Calculated properties

MgSc2Se (R-3m)
functional: r2SCAN
theoretical density: 3.483 g/cm3
nearest-neighbor distance averaged over all atoms: 2.797 Å
a-axis length: 3.614 Å
lattice parameter c: 24.43 Å
mean Se-site bond distance (CN = 6): 2.666 Å

La0.62Hf0.31Si0.07Ox glass
functional: r²SCAN+rVV10
remark: a learned potential made the glass
density (d): 6.960 g/cm3
modulus of elasticity: 89.426 GPa
avg. CN of cations: 6.401
average bond distance: 2.333 Å
formation energy: -3.705 eV atom⁻¹

Zr–Ta–Hf glass (60 at.% Zr, 31 at.% Ta and 9 at.% Hf)
functional: r2SCAN
remark: a learned potential made the glass
density (d): 9.729 g/cm3
⟨CN⟩: 12.37
average bond distance: 3.132 Å
formation energy: 0.167 eV atom⁻¹

LiH (Fm-3m)
functional: r2SCAN
theoretical density: 0.82 g/cm3
cohesive energy (E_coh): 2.42 eV atom⁻¹
experiment: density 0.774 g/cm³ (298 K, X-ray lattice constant), cohesive energy 2.49 eV per atom (with the zero-point energy taken out)

amorphous Si79Al21 oxynitride with 78% N
functional: r²SCAN+rVV10
remark: a learned potential made the glass
density (d): 2.978 g/cm3
modulus of elasticity: 216.319 GPa
avg. CN of cations: 3.980
average bond distance: 1.750 Å
formation energy: -1.497 eV atom⁻¹

Al3GaTe2SeS (No. 8)
functional: r²SCAN+D3(BJ)
theoretical density: 3.891 g/cm3
nearest-neighbor distance averaged over all atoms: 2.454 Å
a-axis length: 17.27 Å
lattice constant b: 3.876 Å
lattice parameter c: 6.681 Å
lattice parameter β (conventional cell): 99.41 degrees

HfTi2GaC (No. 123)
functional: r2SCAN
theoretical density: 7.69 g/cm3

BaLaAuSeS2 (No. 63)
functional: r²SCAN+rVV10
remark: elastically unstable
theoretical density: 6.34 g/cm3

Sr2P4O12·6H2O (P-1)
functional: r²SCAN+rVV10
theoretical density: 2.70 g/cm3
energy relative to competing phases: 21 meV per atom
cohesive energy (E_coh): 4.63 eV atom⁻¹

lithium tetrahydroborate (No. 62)
functional: r2SCAN
theoretical density: 0.70 g/cm3
energy relative to competing phases: -63 meV per atom
cohesive energy (E_coh): 3.23 eV atom⁻¹
experiment: density 0.66 g/cm³ (orthorhombic)

SrPdO3 (No. 62)
functional: r²SCAN+rVV10
theoretical density: 6.57 g/cm3
energy relative to competing phases: 27 meV per atom
cohesive energy (E_coh): 4.64 eV atom⁻¹

TaWInC (No. 187)
functional: r2SCAN
theoretical density: 13.50 g/cm3
nearest-neighbor distance averaged over all atoms: 2.351 Å
a-axis length: 3.150 Å
lattice parameter c: 14.08 Å
mean W-site bond distance (CN = 3): 2.116 Å